According to r²SCAN+rVV10, C₁₂H₁₉O₄P (space group P2₁, No. 4) has an electron effective mass me* at 3° from a of 4.8 m0, an effective electron mass in the b direction of 6.0 m0 and an electron effective mass at 3° from the normal to the ab plane of 20 m0. At the DFT (r2SCAN) level, Ta₄V₂C₃As₃ (space group C2/c, No. 15) shows an average Bader charge of Ta of 1.66 e, an average Bader charge of V of 1.30 e, an average Bader charge of C of -1.95 e and an average Bader charge of As of -1.13 e. According to OFR2, RbTe (space group Pbam, No. 55) has a volume of 38.1 Å^3/atom. According to PET-MAD-S 1.6 (machine-learned potential), a neutral V_Sc center (3-fold site) in Sc₄P₃Te (space group P6₃/mmc, No. 194) (48-atom cell, from the pure elements) has a ΔEf of 2.90 eV. According to DFT (LDA), NaBaZnSb (space group F-43m, No. 216) (remark: doubtful) has a harmonic mean of the directional hole effective masses of 1.368 m0. According to r²SCAN+rVV10 shifted to the HSE06 gap, NaOs₂Br₈ (space group P-1, No. 2) has a n at 589 nm along the indicatrix axis 21° from the crystallographic c axis of 2.32, a refractive index for 589 nm light polarised at an angle of 41° to the a-axis of 2.58 and an index of refraction for b-polarized light (589 nm) of 2.76. According to r²SCAN+rVV10 with HSE06 band edges, the ZnO(0001)A (P6₃mc)/Ca₃AsN(110) (Pnma) heterointerface has a VBM of ZnO relative to Ca₃AsN of -1.91 eV and a CBM of ZnO relative to Ca₃AsN of -1.02 eV. According to r²SCAN+rVV10, InNbF₈ (space group P1, No. 1) has a ρ of 4.08 g/cm3, a formation energy ΔEcp relative to the most competing phases of 36 meV per atom and a cohesion energy of 4.77 eV atom⁻¹. At the DFT (r2SCAN) level, Zr₂BN (space group Cmcm, No. 63) shows a r2SCAN square-wire resistivity ρ (w = 8 nm, T = 300 K, any SOC correction included) of 41.4 μΩ cm, a Drude momentum relaxation time of electrons at 300 K in r2SCAN, with any spin-orbit coupling correction included of 10.7 fs, a ρph(77 K) from Ziman's formula (r2SCAN, with any SOC correction) of 2.76 μΩ cm, an unscreened plasma frequency (r2SCAN, spin-orbit corrected where applicable) of 3.79 eV, a temperature coefficient of the phonon-limited resistivity at 300 K (r2SCAN, with any spin-orbit correction) of 0.440 % per K and a maximum-to-minimum directional resistivity ratio from r2SCAN with any spin-orbit coupling correction of 1.46. At the r²SCAN+U+rVV10 level, Ti₇Br₁₆ (space group P2₁/c, No. 14) shows a Nv at 300 K of 6.4e+20 cm⁻³, a valence-band separation Ev1 − Ev2 within the VBM spin channel of 0.00 eV and an energy separation between the spin-up and spin-down valence-band maxima of 0.20 eV. According to r²SCAN+D3(BJ), AgGeSeS₂ (space group C2/m, No. 12) (+1.5% biaxial strain in the (001) plane) (remark: without LO-TO splitting) has a highest phonon wavenumber at q = 0 (without LO–TO splitting) of 400 1/cm. According to DFT (r2SCAN), CdGeO3 perovskite (space group Pnma) has a calculated direct band gap of 1.811 eV. At the r²SCAN+U level, NiMnPt2O6 (space group Cmmm) shows a magnetic moment of 0.00 μB/atom. At the DFT (r2SCAN) level, Ce₂Cu₂Cd (space group C2/m, No. 12) shows an EFG Vzz (Cu) of 6.07 ×10²¹ V/m², a ηQ(Cu) of 0.31, an absolute value of eQV_zz/h at the copper nucleus of 32.3 MHz, a max. NQR freq. (Cu) of 16.4 MHz, an EFG Vzz (Cd) of -8.88 ×10²¹ V/m² and a ηQ(Cd) of 0.60. At the DFT (r2SCAN) level, V₅Mo₄Pd (space group P4/mmm, No. 123) shows a volume of 14.4 Å^3/atom. According to r²SCAN+rVV10, MgH₂ (space group P-3m1, No. 164) has a volume of 11.1 Å^3/atom. In experiments on MgH2 (P42/mnm), the volume is 10.27 Å³/atom (diffraction). At the hybrid DFT (HSE06) level, HgNp₂Br₈ (space group C2/m, No. 12) shows a calculated direct gap Eg^dir of 0.86 eV. At the r²SCAN+rVV10 level, C₅₁Si₄₉ glass (ρ = 2.469 g/cm³) (remark: a learned potential made the glass; the glass is under strong stress; this method failed its lab check; its conductivities tend to be low) shows a thermal conductivity at 100 K from Allen-Feldman theory of 0.505 W/m·K, a thermal conductivity at 150 K from Allen-Feldman theory of 0.788 W/m·K, a thermal conductivity at 200 K from Allen-Feldman theory of 0.984 W/m·K, a thermal conductivity at 250 K from Allen-Feldman theory of 1.12 W/m·K, a thermal conductivity at 400 K from Allen-Feldman theory of 1.31 W/m·K and a thermal conductivity at 500 K from Allen-Feldman theory of 1.37 W/m·K. According to HSE06 + spin-orbit coupling, Ca₃SiO (space group Imma, No. 74) has a thermoelectric power of the undoped crystal at 300 K with density-of-states scattering of -152 uV/K, a thermoelectric power of the undoped crystal at 600 K with density-of-states scattering of -93 uV/K and a thermoelectric power of the undoped crystal at 900 K with density-of-states scattering of -58 uV/K. According to DFT (r2SCAN), Y₂Mn₇B₃ (space group P6/mmm, No. 191) has a nearest-neighbour bond length d(Mn–B) of 2.13 Å, a shortest Mn–Mn bond length of 2.60 Å and a nearest-neighbour bond length d(Y–Mn) of 2.99 Å. At the DFT (r2SCAN) level, Mg₆AlSn (space group Amm2, No. 38) shows a shortest Mg–Mg bond length of 3.06 Å, a nearest-neighbour bond length d(Mg–Al) of 3.09 Å and a nearest-neighbour bond length d(Mg–Sn) of 3.12 Å. According to DFT (r2SCAN), Li₂CePuSe₄ (space group P2/m, No. 10) has a maximum integrated spin magnetization within an atomic sphere of 4.83 μ_B. According to hybrid DFT (HSE06), a neutral Ga_Zn center in Sc₄RhZnGa₂ (space group R-3m, No. 166) (32-atom cell) has a mean density of states in a window of roughly ±0.4 eV centred on EF of 0.372 states/eV per atom. According to WC, CuInSn (space group R-3m, No. 166) has a calculated band gap of 0.00 eV. According to r²SCAN shifted to the HSE06 gap, Li₂CaPbCl₆ (space group R3, No. 146) has a refractive index for 589 nm light polarised normal to the c axis of 1.87 and a n (E ∥ c, λ = 589 nm) of 1.84. At the DFT-PBEsol level, Ba₂NiSbO₆ (space group Fm-3m, No. 225) shows a GH of 91.32 GPa, a modulus of elasticity (Hill average) of 228.1 GPa, a second-order elastic constant C11 of 255.8 GPa, a second-order elastic constant C12 of 98.96 GPa, a second-order elastic constant C44 of 101.1 GPa and an isotropic Poisson ratio (VRH) of 0.249. According to DFT (r2SCAN), La2NiGa8 (space group P4/mmm) has a La 5d partial density of states at the Fermi level per eV per La atom of 0.49, a La 4f partial density of states at the Fermi level per eV per La atom of 0.12, a Ni 3d partial density of states at the Fermi level per eV per Ni atom of 0.46, a Ga 4s partial density of states at the Fermi level per eV per Ga atom of 0.060 and a Ga 4p partial density of states at the Fermi level per eV per Ga atom of 0.27. At the r²SCAN+U level, CsFeO2 (space group Fd-3m) shows an E_hull of 23 meV per atom and a ρ of 4.71 g/cm3. At the HSE06 + spin-orbit coupling level, holes in BaAg2GeSe4 (space group I222) shows a 600 K Seebeck coefficient when doped to 1e+18 carriers per cubic centimeter of 457 uV/K, a 600 K Seebeck coefficient when doped to 1e+19 carriers per cubic centimeter of 263 uV/K and a 600 K Seebeck coefficient when doped to 1e+20 carriers per cubic centimeter of 101 uV/K. At the r²SCAN+rVV10 level, Na3Tl3CaI8 (space group R-3m) shows a phonon contribution to the Helmholtz free energy (T = 50 K) of 11 meV per atom, a phonon contribution to the Helmholtz free energy (T = 100 K) of 0.0 meV per atom, a phonon contribution to the Helmholtz free energy (T = 200 K) of -38 meV per atom, a phonon contribution to the Helmholtz free energy (T = 298 K) of -88 meV per atom, a phonon contribution to the Helmholtz free energy (T = 600 K) of -287 meV per atom and a phonon contribution to the Helmholtz free energy (T = 1000 K) of -611 meV per atom. At the r²SCAN+rVV10 level, Zr3TaSe8 (space group R-3m) shows a heat of formation of -1.38 eV atom⁻¹. At the HSE06 + spin-orbit coupling level, n-type conduction in Bi₂GeSe₄ (space group R3m, No. 160) shows a 600 K Seebeck coefficient when doped to 1e+18 carriers per cubic centimeter of 25 uV/K, a 600 K Seebeck coefficient when doped to 1e+19 carriers per cubic centimeter of 3 uV/K, a 600 K Seebeck coefficient when doped to 1e+20 carriers per cubic centimeter of -100 uV/K and a 600 K Seebeck coefficient when doped to 1e+21 carriers per cubic centimeter of -70 uV/K.